{"formula": "tetragonal Li5CuBi2", "sg": "I-42d, No. 122", "xc": "r²SCAN+rVV10", "ΔH_f [eV per atom]": -0.46}
{"formula": "orthorhombic LiCaFeAs2", "sg": "Cmc21, No. 36", "xc": "r²SCAN", "ΔH_f [eV per atom]": -0.79}
{"formula": "hexagonal Pd2PbBi", "sg": "P-6m2, No. 187", "xc": "r²SCAN", "ΔH_f [eV per atom]": -0.29}
{"formula": "LiY2Sn6", "sg": "Cmmm", "xc": "r²SCAN", "ΔH_f [eV per atom]": -0.46}
{"formula": "AgRh(CO3)2", "sg": "P-3c1", "xc": "r²SCAN+D4", "ΔH_f [eV per atom]": -1.07}
{"formula": "hexagonal Hg", "sg": "P6/mmm, No. 191", "case": "spin-paired calculation", "xc": "PBE", "ΔH_f [eV per atom]": -0.01}
{"formula": "tetragonal Cs2InBi", "sg": "I41cd, No. 110", "xc": "r²SCAN", "ΔH_f [eV per atom]": -0.42}
{"formula": "Sc2BC2", "sg": "I4/mmm", "xc": "LDA", "ΔH_f [eV per atom]": -0.64}
{"formula": "hexagonal YPdPb", "sg": "P-62m, No. 189", "xc": "r²SCAN", "ΔH_f [eV per atom]": -0.81}
{"formula": "orthorhombic BaTaO2N", "sg": "Pmc21, No. 26", "xc": "r²SCAN", "ΔH_f [eV per atom]": -2.65}
{"formula": "Cu2MnSiS4", "sg": "Pmn21", "xc": "r²SCAN", "ΔH_f [eV per atom]": -0.71}
{"formula": "tetragonal Ba3CdON2", "sg": "P4/mmm, No. 123", "xc": "r²SCANh", "ΔH_f [eV per atom]": -1.07}
{"formula": "Hg9Se", "sg": "R-3m", "xc": "r²SCAN+rVV10", "ΔH_f [eV per atom]": -0.03}
{"formula": "ErV2Ga4", "sg": "I4/mmm", "xc": "r²SCAN", "ΔH_f [eV per atom]": -0.48}
{"formula": "monoclinic Pb2GeS4", "sg": "C2/c, No. 15", "xc": "r²SCAN+rVV10", "ΔH_f [eV per atom]": -0.49}
{"formula": "Y2Mg2Ru", "sg": "I4/mmm", "xc": "r²SCAN", "ΔH_f [eV per atom]": -0.25}
{"formula": "orthorhombic ReP2", "sg": "Pnnm, No. 58", "case": "spin-paired calculation", "xc": "PBE", "ΔH_f [eV per atom]": -0.32}
{"formula": "hexagonal TiAl", "sg": "P-6m2, No. 187", "observed": "TiAl (P4/mmm): formation enthalpy -80.2 kJ/mol", "xc": "PET-OMat-S (machine-learned potential)", "ΔH_f [eV per atom]": -0.26}
{"formula": "orthorhombic RbLiMnO2", "sg": "Amm2, No. 38", "xc": "PBEsol", "ΔH_f [eV per atom]": -1.49}
{"formula": "monoclinic Na2(NO3)I", "sg": "P2/c, No. 13", "xc": "r²SCAN", "ΔH_f [eV per atom]": -1.11}
{"formula": "hexagonal CaIn3", "sg": "P63/mmc, No. 194", "case": "spin-paired calculation", "xc": "r²SCAN", "ΔH_f [eV per atom]": -0.40}
{"formula": "orthorhombic BiCl3", "sg": "Pnma, No. 62", "observed": "BiCl3 (phase not stated): formation enthalpy -379 kJ/mol (298 K)", "xc": "r²SCAN+D4", "ΔH_f [eV per atom]": -1.20}
{"formula": "rhombohedral GaS", "sg": "R-3m, No. 166", "observed": "GaS (hexagonal, P63/mmc): formation enthalpy -209.2 kJ/mol, or -1.084 eV/atom (298 K)", "xc": "vdW-DF-cx", "ΔH_f [eV per atom]": -0.67}
{"formula": "tetragonal Ba3SiS5", "sg": "I4/mcm, No. 140", "xc": "PBE", "ΔH_f [eV per atom]": -1.74}
{"formula": "tetragonal LaIrSn3", "sg": "P4/nmm, No. 129", "xc": "r²SCAN", "ΔH_f [eV per atom]": -0.52}
{"formula": "tetragonal SrCu2Si2", "sg": "I4/mmm, No. 139", "xc": "PBEsol", "ΔH_f [eV per atom]": -0.40}
{"formula": "orthorhombic AcGaGeO5", "sg": "Pbam, No. 55", "xc": "r²SCAN", "ΔH_f [eV per atom]": -2.53}
{"formula": "tetragonal TaWSi4", "sg": "P4/mmm, No. 123", "xc": "optB88-vdW", "remark": "doubtful: it includes the strain energy of another functional's geometry", "ΔH_f [eV per atom]": -0.24}
{"formula": "orthorhombic Ca3SiH2", "sg": "Cmcm, No. 63", "xc": "HSE06", "ΔH_f [eV per atom]": -0.52}
{"formula": "orthorhombic Cs2NiFeO4", "sg": "Cmc21, No. 36", "xc": "r²SCAN+rVV10", "ΔH_f [eV per atom]": -1.56}
{"formula": "tetragonal LaNiNH", "sg": "P42/mmc, No. 131", "xc": "r²SCAN", "ΔH_f [eV per atom]": -0.79}
{"formula": "tetragonal Y2Tl5O2", "sg": "I4/mmm, No. 139", "xc": "r²SCAN+rVV10", "ΔH_f [eV per atom]": -1.51}